{"compound": "Zn2(TeO3)F2", "space_group": "#62", "method": "r2SCAN", "phonon entropy Sph(50 K) [J/(mol K)]": 13.6, "phonon entropy Sph(100 K) [J/(mol K)]": 52.0, "phonon entropy Sph(200 K) [J/(mol K)]": 129.6, "phonon entropy Sph(298 K) [J/(mol K)]": 190.4, "phonon entropy Sph(600 K) [J/(mol K)]": 315.2, "phonon entropy Sph(1000 K) [J/(mol K)]": 413.6}
{"compound": "MgAg6Al5", "space_group": "Cmmm", "method": "r2SCAN", "ΔE_hull [meV per atom]": 63, "cohesive energy Ec [eV/atom]": 3.09, "DOS at the Fermi level [per eV per atom]": 0.28, "unrenormalised electronic heat capacity coefficient [mJ/(mol K²)]": 7.9, "D_calc [g/cc]": 6.72}
{"compound": "Ba6Ga2Bi", "space_group": "#71", "method": "r2SCAN", "ΔE_hull [meV per atom]": 45, "cohesive energy Ec [eV/atom]": 2.76, "DOS at the Fermi level [per eV per atom]": 0.39, "unrenormalised electronic heat capacity coefficient [mJ/(mol K²)]": 8.19, "D_calc [g/cc]": 4.88, "formation energy with SOC [eV/atom]": -0.512}
{"compound": "Ba4PdP2", "space_group": "#122", "method": "r2SCAN+rVV10", "phonon entropy Sph(50 K) [J/(mol K)]": 65.1, "phonon entropy Sph(100 K) [J/(mol K)]": 149.1, "phonon entropy Sph(200 K) [J/(mol K)]": 256.9, "phonon entropy Sph(298 K) [J/(mol K)]": 323.4, "phonon entropy Sph(600 K) [J/(mol K)]": 443.8, "phonon entropy Sph(1000 K) [J/(mol K)]": 532.7}
{"compound": "HfPdGa", "space_group": "#187", "method": "PBEsol+DMFT", "Sommerfeld constant [mJ/(mol K²)]": 4.686}
{"compound": "calcium sulfite (CaSO3)", "space_group": "#14", "method": "r2SCAN", "constant-volume heat capacity at 50 K [J/(mol K)]": 13.0, "constant-volume heat capacity at 100 K [J/(mol K)]": 41.0, "constant-volume heat capacity at 200 K [J/(mol K)]": 72.0, "constant-volume heat capacity at 298 K [J/(mol K)]": 89.0, "constant-volume heat capacity at 600 K [J/(mol K)]": 111.5, "constant-volume heat capacity at 1000 K [J/(mol K)]": 119.5, "experiment": "CaSO3 (phase not stated): heat capacity 21.92 cal/(mol K) (298 K)"}
{"compound": "TiMo2Co", "space_group": "Imm2", "method": "PBEsol+DMFT", "Sommerfeld constant [mJ/(mol K²)]": 23.044}
{"compound": "Ti2CrGe2", "space_group": "#127", "method": "r2SCAN", "ΔE_hull [meV per atom]": 58, "cohesive energy Ec [eV/atom]": 4.60, "DOS at the Fermi level [per eV per atom]": 0.67, "unrenormalised electronic heat capacity coefficient [mJ/(mol K²)]": 7.90, "D_calc [g/cc]": 6.26}
{"compound": "Ni3AuC", "space_group": "#221", "system": "on the lattice of Ni3AuO", "method": "PBEsol+DMFT", "Sommerfeld constant [mJ/(mol K²)]": 38.480}
{"compound": "Y5Pt2In4", "space_group": "#55", "method": "r2SCAN", "ΔE_hull [meV per atom]": 0.0, "cohesive energy Ec [eV/atom]": 4.72, "DOS at the Fermi level [per eV per atom]": 0.54, "unrenormalised electronic heat capacity coefficient [mJ/(mol K²)]": 14.1, "D_calc [g/cc]": 8.00, "formation energy with SOC [eV/atom]": -0.940}
{"compound": "Ca3Ag2Ge", "space_group": "#164", "method": "r2SCAN", "ΔE_hull [meV per atom]": 49, "cohesive energy Ec [eV/atom]": 3.10, "DOS at the Fermi level [per eV per atom]": 0.33, "unrenormalised electronic heat capacity coefficient [mJ/(mol K²)]": 4.68, "D_calc [g/cc]": 4.66}
{"compound": "beta-lutetium pyrosilicate (Lu2Si2O7)", "method": "PBEsol, quasi-harmonic to first order, at constant pressure, with the electrons' part, if any", "constant-pressure heat capacity at 300 K calculated with PBEsol [J/(mol K)]": 191}
{"compound": "Hf2Ta2NbC5", "space_group": "I4/mmm", "method": "PBEsol+DMFT", "Sommerfeld constant [mJ/(mol K²)]": 7.01}
{"compound": "LaCoAs2", "space_group": "P4/nmm", "method": "PBEsol+DMFT", "Sommerfeld constant [mJ/(mol K²)]": 9.704}
{"compound": "Mg4Ag3", "space_group": "#139", "method": "r2SCAN", "ΔE_hull [meV per atom]": 2, "cohesive energy Ec [eV/atom]": 2.39, "DOS at the Fermi level [per eV per atom]": 0.27, "unrenormalised electronic heat capacity coefficient [mJ/(mol K²)]": 4.41, "D_calc [g/cc]": 5.36}
{"compound": "CuMn7(PO4)12", "space_group": "#1", "method": "r2SCAN+U", "ΔE_hull [meV per atom]": 108, "DOS at the Fermi level [per eV per atom]": 0.32, "unrenormalised electronic heat capacity coefficient [mJ/(mol K²)]": 52.4, "D_calc [g/cc]": 3.41}
{"compound": "LiMoOsIn", "space_group": "F-43m", "method": "PBEsol+DMFT", "Sommerfeld constant [mJ/(mol K²)]": 0.852}
{"compound": "thortveitite-type cadmium pyrovanadate (Cd2V2O7)", "method": "r2SCAN", "average Grüneisen parameter at 300 K": 0.452, "molar heat capacity at constant pressure and 300 K [J/(mol K)]": 208.3, "standard entropy at 298.15 K [J/(mol K)]": 250.1, "experiment": "heat capacity 223 J/(mol K) (320 K, differential scanning calorimetry)"}
{"compound": "Pt4GaAl", "space_group": "Cmcm", "method": "r2SCAN", "ΔE_hull [meV per atom]": 59, "cohesive energy Ec [eV/atom]": 5.54, "DOS at the Fermi level [per eV per atom]": 0.37, "unrenormalised electronic heat capacity coefficient [mJ/(mol K²)]": 5.16, "D_calc [g/cc]": 16.26, "formation energy with SOC [eV/atom]": -0.644}
{"compound": "Mg3RhAg2", "system": "slab model of the (101) surface, about 9 Å thick (on the ordered crystal's own axes), with Cd for the outermost Ag", "method": "PBEsol+DMFT", "Sommerfeld constant [mJ/(mol K²)]": 5.094}
{"compound": "In25Se24", "space_group": "#162", "method": "r2SCAN+rVV10, harmonic", "r2SCAN ratio of the top to the bottom of the first phonon gap (1 if gapless)": 1.23, "E_ZPE (r2SCAN) [meV per atom]": 23.1, "r2SCAN vibrational entropy at 298 K [J/(mol K)]": 2107}
{"compound": "SrFeCoSi2", "space_group": "I-4m2", "method": "PBEsol+DMFT", "Sommerfeld constant [mJ/(mol K²)]": 9.230}
{"compound": "HfTi2InC", "space_group": "P4/mmm", "method": "PBEsol+DMFT", "Sommerfeld constant [mJ/(mol K²)]": 11.310}
{"compound": "LaAuZn", "space_group": "#187", "method": "r2SCAN", "ΔE_hull [meV per atom]": 9, "cohesive energy Ec [eV/atom]": 3.66, "DOS at the Fermi level [per eV per atom]": 0.80, "unrenormalised electronic heat capacity coefficient [mJ/(mol K²)]": 5.61, "D_calc [g/cc]": 9.51, "formation energy with SOC [eV/atom]": -0.740}
{"compound": "Ti2IrPtCu2In2", "space_group": "P-4m2", "method": "r2SCAN", "ΔE_hull [meV per atom]": 68, "cohesive energy Ec [eV/atom]": 4.82, "DOS at the Fermi level [per eV per atom]": 0.64, "unrenormalised electronic heat capacity coefficient [mJ/(mol K²)]": 12.00, "D_calc [g/cc]": 11.14, "formation energy with SOC [eV/atom]": -0.468}
{"compound": "In7Sn3", "space_group": "#12", "method": "r2SCAN", "cohesive energy Ec [eV/atom]": 2.60, "DOS at the Fermi level [per eV per atom]": 0.41, "unrenormalised electronic heat capacity coefficient [mJ/(mol K²)]": 9.8, "D_calc [g/cc]": 6.87, "formation energy with SOC [eV/atom]": 0.060}
{"compound": "Ti3C2N", "space_group": "#71", "method": "PBEsol+DMFT", "Sommerfeld constant [mJ/(mol K²)]": 3.888}
{"compound": "In4SnS4", "space_group": "#205", "method": "r2SCAN, harmonic, at constant volume", "isochoric heat capacity at 298 K from r2SCAN harmonic lattice dynamics [J/(mol K)]": 208.8}
{"compound": "VCr3", "space_group": "#225", "method": "PET-OMAD-S (machine-learned potential)", "min. optical phonon freq. at Γ (imag. as negative) [cm-1]": 277.4, "mean coefficient of linear thermal expansion at T = 300 K [×10⁻⁶ K⁻¹]": 8.139, "average Grüneisen parameter at 300 K": 1.745, "molar heat capacity at constant pressure and 300 K [J/(mol K)]": 89.72, "standard entropy at 298.15 K [J/(mol K)]": 92.28}
{"compound": "BaMn3As3", "space_group": "#176", "method": "r2SCAN", "ΔE_hull [meV per atom]": 108, "cohesive energy Ec [eV/atom]": 3.63, "DOS at the Fermi level [per eV per atom]": 0.18, "unrenormalised electronic heat capacity coefficient [mJ/(mol K²)]": 2.94, "D_calc [g/cc]": 5.65}
{"compound": "Pd2Pt8In", "space_group": "#12", "method": "r2SCAN", "ΔE_hull [meV per atom]": 24, "cohesive energy Ec [eV/atom]": 5.26, "DOS at the Fermi level [per eV per atom]": 1.22, "unrenormalised electronic heat capacity coefficient [mJ/(mol K²)]": 31.8, "D_calc [g/cc]": 18.34, "formation energy with SOC [eV/atom]": -0.154}
{"compound": "Ti5AgZn4", "space_group": "#123", "method": "r2SCAN", "ΔE_hull [meV per atom]": 23, "cohesive energy Ec [eV/atom]": 3.42, "DOS at the Fermi level [per eV per atom]": 0.52, "unrenormalised electronic heat capacity coefficient [mJ/(mol K²)]": 12.3, "D_calc [g/cc]": 6.44}